According to r²SCAN, Ca3CoC4 (space group C2/m) has a mean atomic volume of 15.3 Å3/atom.
According to PET-OMat-S (machine-learned potential), VSiGe (space group P3112) has a mean atomic volume of 13.8 Å3/atom.
At the optB88-vdW level, K2Li2SSe (space group P4mm) shows a mean atomic volume of 22.8 Å3/atom.
According to PET-MAD-S 1.6+D3(BJ) (machine-learned potential), α-tetrathiafulvalene (C6H4S4) (space group P2_1/c) has a mean atomic volume of 13.2 Å3/atom. As measured, it has a volume of 13.85 Å³/atom (98 K, diffraction).
According to r²SCAN, RbRhAs2O7 (space group P-1) has a mean atomic volume of 14.5 Å3/atom.
At the PET-MAD-S 1.6 (machine-learned potential) level, Ba2SnTe3 (space group C2/c) shows a mean atomic volume of 40.5 Å3/atom.
At the r2SCAN+rVV10 level, Pb2SiS4 (lead thiosilicate) (space group P2_1/c) shows a mean atomic volume of 24.9 Å3/atom. Experiment gives it a volume of 24.43 Å³/atom (diffraction).
According to r²SCAN, Co9Si4B2 (space group I-42m) has a mean atomic volume of 9.9 Å3/atom.
At the r²SCAN level, La2ScAlO6 (space group P-6m2) shows a mean atomic volume of 17.6 Å3/atom.
At the r2SCAN+rVV10 level, Y6CuTe5 (space group C2/m) shows a mean atomic volume of 28.4 Å3/atom.
According to r2SCAN-L, LuWO4 (space group Cmmm) has a mean atomic volume of 12.7 Å3/atom.
At the r²SCAN level, CsMnCr(CN)6 (space group F-43m) shows a mean atomic volume of 21.0 Å3/atom.
At the r²SCAN level, Na2SrCeF8 (space group I-4m2) shows a mean atomic volume of 14.3 Å3/atom.
At the GGA-PBEsol level, AgZnGaSe3 (space group Cm) shows a mean atomic volume of 23.7 Å3/atom.
At the r²SCAN level, Zr4RuCu (space group P4/mmm) shows a mean atomic volume of 19.3 Å3/atom.
According to r2SCAN+D3(BJ), Sr3CaSiGeO8 (space group C2) has a mean atomic volume of 14.9 Å3/atom.
According to r2SCAN+rVV10, KLiSr2I6 (space group R3) has a mean atomic volume of 42.3 Å3/atom.
At the PET-OMAD-S (machine-learned potential) level, Ni2PtAg3Bi6 (space group R-3) (-1% biaxial strain in the (0001) plane) shows a mean atomic volume of 22.4 Å3/atom.
According to r2SCAN+rVV10, a random alloy of Hf0.857Mo0.143S2 (space group P-3m1) has a mean atomic volume of 21.8 Å3/atom.
According to r²SCAN, TlHg2Nb3O10 (space group P3m1) has a mean atomic volume of 13.8 Å3/atom.
According to r²SCAN, BaCaReN3 (space group P6_3/mmc) has a mean atomic volume of 19.1 Å3/atom.
According to r²SCAN, Ba3Ti3O6(BO3)2 (space group P-62m) has a mean atomic volume of 12.8 Å3/atom. In the lab, Ba3Ti3O6(BO3)2 (P-62m) shows a volume of 13.03 Å³/atom (diffraction).
According to HSE, antiperovskite Ca3SnO (space group Pm-3m) has a mean atomic volume of 22.5 Å3/atom. Experimentally, it has a volume of 22.59 Å³/atom (diffraction).
According to HSE, RuPtO4 (space group Cmmm) has a mean atomic volume of 10.5 Å3/atom.
According to r2SCAN+D3(BJ), Hg3Zn2Te5 (space group Imm2) has a mean atomic volume of 31.9 Å3/atom.
At the LDA level, Ga3AlAsSb3 (space group P3m1) (uniaxial strain ε = -2% along [11-20]) shows a mean atomic volume of 26.3 Å3/atom.
According to PET-MAD-S 1.6 (machine-learned potential), MgHgS2 (space group P3m1) has a mean atomic volume of 24.4 Å3/atom.
According to MACE-MPA-0 (machine-learned potential), PdSn (space group Pnma) has a mean atomic volume of 19.9 Å3/atom. As measured, it has a volume of 18.74 Å³/atom (diffraction).
At the r²SCAN level, Fe2Pd3Pt (space group Cmmm) shows a mean atomic volume of 14.2 Å3/atom.
According to GGA-PBEsol, MgTiN2 (space group R-3m) has a mean atomic volume of 9.7 Å3/atom.
According to mBEEF, SrMgHfPt2 (space group F222) has a mean atomic volume of 22.1 Å3/atom.
According to r²SCAN, Sr3GaAlGe2 (space group Imm2) has a mean atomic volume of 27.9 Å3/atom.